DFT results

Ni5AgTe8 (#119) / DFT-r2SCAN / unit cell dimension a 7.688 angstrom / unit-cell edge length c 10.87 angstrom
B-vanadium(V) oxide (#15), (010)-plane biaxial strain: +3% / DFT-r2SCAN / unit cell dimension a 12.20 angstrom / lattice parameter b 4.546 angstrom / unit-cell edge length c 5.503 angstrom / crystallographic density Dx 4.075 g/cm³ / mean nearest-neighbour (NN) spacing 1.689 angstrom / shortest bond length from O to its first coordination sphere 1.628 angstrom [experimental value: V2O5 (C2/c): a = 11.972, b = 4.702, c = 5.325 Å (powder, X-ray diffraction, on the paper's own axes); unstrained V2O5 (orthorhombic, Pmmn): density = 3.35 g/cm³ (theoretical density)]
HfZrS2Te2 (Cm) / r2SCAN+D3(BJ) / unit cell dimension a 14.04 angstrom / lattice parameter b 3.825 angstrom / unit-cell edge length c 6.574 angstrom / crystallographic density Dx 6.012 g/cm³ / mean nearest-neighbour (NN) spacing 2.651 angstrom / conventional unit cell angle β 112.8 degrees
VSe2 (R3m) / r2SCAN+D3(BJ) / unit cell dimension a 3.330 angstrom / unit-cell edge length c 19.02 angstrom / crystallographic density Dx 5.698 g/cm³ / mean nearest-neighbour (NN) spacing 2.487 angstrom / mean interlayer distance 6.341 angstrom
Ge3Si (P3m1), -1% biaxial strain in the (0001) plane / DFT-r2SCAN / unit cell dimension a 3.909 angstrom / unit-cell edge length c 6.539 angstrom / crystallographic density Dx 4.721 g/cm³ / mean nearest-neighbour (NN) spacing 2.404 angstrom / shortest bond length from Ge to its first coordination sphere 2.395 angstrom / maximum distance from Ge to its first-shell neighbors 2.462 angstrom
SrRa3S4 (#65) / DFT-r2SCAN / unit cell dimension a 9.185 angstrom / lattice parameter b 12.97 angstrom / unit-cell edge length c 4.584 angstrom / crystallographic density Dx 5.437 g/cm³ / mean nearest-neighbour (NN) spacing 3.196 angstrom
monoclinic molybdenum dioxide (#14) / optB86b-vdW / unit cell dimension a 5.551 angstrom / lattice parameter b 4.882 angstrom / unit-cell edge length c 5.642 angstrom / crystallographic angle β 120.12 degrees [experimental value: a = 4.86, c = 2.79 Å (distorted rutile, rutile-type subcell of distorted structure, on the paper's own axes)]
PdPtLa2P2 (#187), (0001)-plane biaxial strain: -1% / DFT-r2SCAN / unit cell dimension a 4.206 angstrom / unit-cell edge length c 8.203 angstrom / crystallographic density Dx 8.474 g/cm³ / mean nearest-neighbour (NN) spacing 2.677 angstrom / shortest bond length from Pt to its first coordination sphere 2.428 angstrom / maximum distance from Pt to its first-shell neighbors 2.428 angstrom
ZnMg5O6 (#187), (11-20)-plane biaxial strain: +1% / DFT-r2SCAN / unit cell dimension a 3.494 angstrom / unit-cell edge length c 12.74 angstrom / crystallographic density Dx 3.525 g/cm³ / mean nearest-neighbour (NN) spacing 2.006 angstrom / shortest bond length from Mg to its first coordination sphere 2.006 angstrom / maximum distance from Mg to its first-shell neighbors 2.137 angstrom
Mo5Ge3 (#193) / revTPSS / unit cell dimension a 7.381 angstrom / unit-cell edge length c 5.092 angstrom
Ta2AlYO8 (#82) / DFT-r2SCAN / unit cell dimension a 4.978 angstrom / unit-cell edge length c 10.48 angstrom / crystallographic density Dx 7.745 g/cm³ / mean nearest-neighbour (NN) spacing 1.896 angstrom
lithium fluoride / r2SCAN+D4 / unit cell dimension a 3.981 angstrom [experimental value: a = 4.018 Å]
TiTa2Si3C6 (#156) / DFT-r2SCAN / unit cell dimension a 3.209 angstrom / unit-cell edge length c 16.23 angstrom / crystallographic density Dx 6.494 g/cm³ / mean nearest-neighbour (NN) spacing 1.956 angstrom
Al6Ni4CoRh (#25), Au substitutional on Ni (site 4 of 4), 1 in every 8 substituted / DFT-r2SCAN / unit cell dimension a 2.944 angstrom / lattice parameter b 5.798 angstrom / unit-cell edge length c 8.700 angstrom / average distance from the impurity site to the 8 nearest atoms 2.602 angstrom / per-atom volume change ΔV/V0 3.007 %
antimony selenoiodide (#62) / MS2 / unit cell dimension a 8.848 angstrom / lattice parameter b 4.119 angstrom / unit-cell edge length c 10.808 angstrom [experimental value: a = 8.708, b = 4.131, c = 10.422 Å (on the paper's own axes)]
IrZr6Te2 (#157) / DFT-r2SCAN / unit cell dimension a 7.826 angstrom / unit-cell edge length c 3.692 angstrom
KAg11V4O16 (Pbca) / PBE+U / unit cell dimension a 10.408 angstrom / lattice parameter b 17.406 angstrom / unit-cell edge length c 10.767 angstrom
Mn2PbF6 (#162), ferromagnetically ordered / DFT-r2SCAN / unit cell dimension a 5.575 angstrom / unit-cell edge length c 5.166 angstrom / crystallographic density Dx 5.149 g/cm³ / mean nearest-neighbour (NN) spacing 2.155 angstrom
InScTe2 (#160) / DFT-r2SCAN / unit cell dimension a 4.196 angstrom / unit-cell edge length c 24.51 angstrom
thulium nickel borocarbide (#139) / HSEsol / unit cell dimension a 3.469 angstrom / unit-cell edge length c 10.158 angstrom [experimental value: a = 3.487, c = 10.586 Å (295 K, neutron diffraction)]
WNbTe4 (Amm2) / r2SCAN+rVV10 / unit cell dimension a 14.07 angstrom / lattice parameter b 3.611 angstrom / unit-cell edge length c 6.254 angstrom / crystallographic density Dx 8.226 g/cm³ / mean nearest-neighbour (NN) spacing 2.761 angstrom / mean Nb–neighbor distance (6 nearest neighbors) 2.787 angstrom
Mg3Cd2ZnTe6 (P-4m2), +1.5% uniaxial strain along [001] / DFT-HSE06 / unit cell dimension a 4.524 angstrom / unit-cell edge length c 19.65 angstrom / crystallographic density Dx 4.662 g/cm³ / mean nearest-neighbour (NN) spacing 2.777 angstrom / shortest bond length from Zn to its first coordination sphere 2.703 angstrom / maximum distance from Zn to its first-shell neighbors 2.703 angstrom
C11H7N (#4), (001)-plane biaxial strain: +1.5% / r2SCAN+D3(BJ) / unit cell dimension a 3.909 angstrom / lattice parameter b 13.71 angstrom / unit-cell edge length c 7.244 angstrom / crystallographic density Dx 1.332 g/cm³ / mean nearest-neighbour (NN) spacing 1.141 angstrom / shortest bond length from H to its first coordination sphere 1.082 angstrom
Al4Co4TaTi3 (#25) / DFT-PBEsol / unit cell dimension a 3.651 angstrom / lattice parameter b 3.711 angstrom / unit-cell edge length c 11.91 angstrom / crystallographic density Dx 6.873 g/cm³ / mean nearest-neighbour (NN) spacing 2.603 angstrom